Computed values

formula	symmetry	case	method	remark	result	lab value
BaLa5	P4/mmm	-	r2SCAN	-	energy of the lowest-lying plasmon 8.70 eV; −Re(ε)/Im(ε) at a wavelength of 633 nm 0.62; solar absorptance of an opaque sample 30 %; VLT (10 nm film) 25 %	-
LaCo3Sn2	No. 194	-	r2SCAN	-	ħω_p (intraband, unscreened) 2.70 eV; smallest principal Drude plasma energy ħω_p 1.96 eV; energy of the lowest-lying plasmon 13.74 eV; −Re(ε)/Im(ε) at a wavelength of 633 nm 0.11; solar absorptance of an opaque sample 44 %; VLT (10 nm film) 32 %	-
orthorhombic NbO(PO4)	Pnma	-	r2SCAN	-	cell volume per atom 14.6 Å³ per atom	volume 14.25 Å³/atom (diffraction)
SrMgO2	No. 166	-	PBEsol+D3(BJ)	-	calculated smallest valence-to-conduction band gap at the same k-point 3.492 eV	-
amorphous Zr0.65Au0.13Ni0.12Si0.1	-	-	r2SCAN	a learned potential made the glass	density (d) 7.901 g/cm³; average CN 12.103; average bond distance 3.048 Å; formation energy per atom (E_form) -0.363 eV atom⁻¹	-
LiTl2Pu3O12	No. 166	-	r2SCAN	-	effective density of states for holes at T = 300 K 6e+19 per cm³; ΔE to next VB (same spin) 0.33 eV; separation of the valence-band edges of the two spin channels 0.08 eV	-
protactinium pentachloride	No. 15	valence-band holes	r²SCAN + spin-orbit coupling	-	thermopower at 600 K for a doping level of 1e+18 cm⁻³ 745 uV/K; thermopower at 600 K for a doping level of 1e+19 cm⁻³ 547 uV/K; thermopower at 600 K for a doping level of 1e+20 cm⁻³ 350 uV/K; thermopower at 600 K for a doping level of 1e+21 cm⁻³ 167 uV/K	-
La2CuSi3	No. 69	-	r2SCAN	-	unscreened plasma frequency 2.57 eV; r.m.s. Fermi speed 4.22 ×10⁵ m/s; figure of merit ρ_0λ 33.6 ×10⁻¹⁶ Ω m²; minimum plasma energy ħω_p 2.46 eV; maximum plasma frequency 2.72 eV; electrical resistivity times electron mean free path (ρ·λ) for transport along the best axis 30.6 ×10⁻¹⁶ Ω m²	-
Tl2AgCuI4	No. 121	-	r²SCAN+rVV10	-	m_e* (∥ ab) 0.64 m₀; effective electron mass in the c direction 0.31 m₀	-
PtS	P42/mmc	-1.5% uniaxial strain along [100]	WC	-	lowest Γ-point phonon frequency excluding acoustic modes (imaginary reported as negative) 105.0 cm⁻¹	-
HfTiAs2	R3m	-	r2SCAN	-	Im ε_inter at ħω = 3 eV 18; Im ε_inter at ħω = 5 eV 9.0	-
Ca2AuCuP2	P-6m2	-0.5% biaxial strain in the (10-10) plane	HSE06	-	lowest Γ-point phonon frequency excluding acoustic modes (imaginary reported as negative) 77.40 cm⁻¹	-
CsIO3	R3m	-	PBE+D3	-	cell volume per atom 20.7 Å³ per atom	volume 20.37 Å³/atom (296 K, diffraction)
K2ZrSi3O9	P63/m	-	r²SCAN+rVV10	-	cell volume per atom 14.0 Å³ per atom	volume 14.14 Å³/atom (diffraction)
C4H13Cl2N5O2	C2/c	-	r²SCAN+rVV10	-	m_h* (6° from c*) 3.7 m₀; hole eff. mass (6° from a) 5.8 m₀; effective mass of holes in the b direction 9.5 m₀	-
Sr2ZnP2	No. 72	at a temperature of 600 K	r²SCAN+rVV10	-	lattice heat conductivity 1.5 W m-1 K-1; lattice thermal conductivity κ_pure of isotopically pure material 1.5 W m-1 K-1; κ_lat (grain size 100 nm) 1.2 W m-1 K-1; thermal diffusivity of the lattice 0.90 mm²/s; C_V/V 1.65 MJ/(m³ K); heat-capacity-weighted anharmonic linewidth (% of frequency) 5.2	-